DFT results

When Tl6SBr4 [P4/mnc] is calculated with hybrid DFT (HSE06), the electronic permittivity is 6.18, the refractive index is 2.49, the birefringence is 0.118, the reflectance below the gap is 0.182 and the electronic polarisability is 52.5 Å³ per formula unit.

When CaAgSb [P63mc] is calculated with DFT (r2SCAN), the refractive indices for light polarised (across c) is 3.711 and the refractive indices for light polarised (along c) is 3.690.

We ran r2SCAN+rVV10 on Fr4I3Cl [Cmmm] and found that its electron density of states mass is 0.33 m_e, its effective density of conduction states at 300 K is 4.7e+18 per cm³, its distance to the next conduction band is 0.63 eV, its hole mass is 6.4 m_e, its hole density of states mass is 7.4 m_e and its effective density of valence states at 300 K is 5e+20 per cm³.

When CH7F5N6O2S (P-1) is measured, the volume is 10.11 Å³/atom (293 K, diffraction). When CH7F5N6O2S [P-1] is calculated with r2SCAN+rVV10, the volume is 9.3 Å³ per atom.

When EuSc2O4 [Fd-3m] is calculated with DFT (r2SCAN), the electrons per atom (filled shells, O 2p) is 4.9 and the band centre from the valence band top (filled shells, O 2p) is -5.49 eV.

When BaRhH3 [C2221] is calculated with DFT (r2SCAN), the electron density of states mass is 1.0 m_e, the effective density of conduction states at 300 K is 2.6e+19 per cm³, the distance to the next conduction band is 0.38 eV, the hole mass is 0.86 m_e, the hole density of states mass is 3.0 m_e and the effective density of valence states at 300 K is 1.3e+20 per cm³.

We ran hybrid DFT (HSE06) on Ti2Pt2AlSb (101) [I-42d] (outermost layer Pt, subsurface TiSb, from the bulk band edges) and found that its surface ionization energy is 4.78 eV.

When vacancy-assisted diffusion of substitutional Sc on In sites in bixbyite In2O3 (q=-3) is calculated with hybrid DFT (HSE06) (remark: this method missed its lab check), the migration barrier (in all three dimensions) is 2.21 eV.

We ran r2SCAN+U on MgCrV(PO4)2F2 [P-1] (temperature: 300 K) and found that its lattice thermal conductivity within one 100 nm grain (a) is 5.9 W/(m K), its lattice thermal conductivity within one 100 nm grain (b) is 8.2 W/(m K) and its lattice thermal conductivity within one 100 nm grain (c) is 5.0 W/(m K).

We ran r2SCAN+rVV10 on Lu2PbAt2 [P-3m1] and found that its hole mass (in the ab plane) is 0.44 m_e and its hole mass (along c) is 5.7 m_e.

When Fe3Ga2Si3 [P-1] is calculated with DFT (r2SCAN), the bulk over shear modulus is 1.32, the longitudinal sound speed is 6.85 km/s, the transverse sound speed is 4.21 km/s, the mean sound speed is 4.65 km/s, the Debye temperature is 601 K and the minimum lattice thermal conductivity is 1.6 W/(m K).

When Na5TaO5 [C2/c] is calculated with DFT (r2SCAN), the rms displacement at 298 K (Na, a) is 0.106 Å, the rms displacement at 298 K (Na, b) is 0.118 Å, the rms displacement at 298 K (Na, c) is 0.104 Å, the rms displacement at 298 K (Ta, a) is 0.069 Å, the rms displacement at 298 K (Ta, b) is 0.074 Å and the rms displacement at 298 K (Ta, c) is 0.073 Å.

When Rb2Ni2PuS4 [C2/m] is calculated with DFT (r2SCAN), the volume is 23.4 Å³ per atom.

We ran DFT (r2SCAN) on YF3 [P63/m] and found that its mean Bader charge (Y) is 2.42 e and its mean Bader charge (F) is -0.81 e.

We ran DFT (r2SCAN) on Sc3Si5 [P-62m] and found that its superconducting gap is 0.31 meV, its gap spread is 55 %, its London penetration depth is 70 nm, its coherence length is 190 nm, its Sommerfeld coefficient with phonon enhancement is 12 mJ/(K² mol of formula units) and its states of both spins at Fermi level is 0.43 per eV per atom.

When Hf3SiO8 [I-42m] is calculated with HISS+SOC (remark: doubtful: the cell is unstable against strain in DFT), the elastic constant C11 is 366.5 GPa, the elastic constant C12 is 296.6 GPa, the elastic constant C13 is 142.3 GPa, the elastic constant C33 is 394.6 GPa and the elastic constant C44 is -8.11 GPa.